Simulation summary

Within PBEsol on HSE06 bands + spin-orbit coupling, CdTe is found to have an electron mobility at 300 K (mean over directions) of 1292 cm²/(V s) and a hole mobility at 300 K (mean over directions) of 102.8 cm²/(V s). When CdTe (F-43m) is measured, the electron mobility is 1050 cm²/(V s) (295 K) and the hole mobility is 100 cm²/(V s) (maximum value).
Within PBEsol on HSE06 bands + spin-orbit coupling, CuAu-ordered Ga$_2$PAs (P$\bar{4}$m2) (-3% biaxial strain parallel to (001)) is found to have an electron mobility at 300 K (mean over directions) of 415.4 cm²/(V s), an electron mobility at 300 K (in the strained plane, on average) of 314.0 cm²/(V s), an electron mobility at 300 K (normal to the strained plane) of 618.1 cm²/(V s), a hole mobility at 300 K (mean over directions) of 616.8 cm²/(V s), a hole mobility at 300 K (in the strained plane, on average) of 664.9 cm²/(V s) and a hole mobility at 300 K (normal to the strained plane) of 520.8 cm²/(V s). Measurements on GaP0.5As0.5 (alloy, F-43m) find an electron mobility of 250 cm²/(V s) (single crystal, film, 1.5e+17 carriers per cm³, 300 K, epitaxial, n-type, Se, Te or Sn doped).
Within PBEsol on HSE06 bands + spin-orbit coupling, InAl$_2$N$_3$ (P3m1) is found to have an electron mobility at 300 K (mean over directions) of 785.0 cm²/(V s), an electron mobility at 300 K (in the basal plane) of 721.3 cm²/(V s), an electron mobility at 300 K (along c) of 912.4 cm²/(V s), a hole mobility at 300 K (mean over directions) of 26.35 cm²/(V s), a hole mobility at 300 K (in the basal plane) of 39.22 cm²/(V s) and a hole mobility at 300 K (along c) of 0.607 cm²/(V s).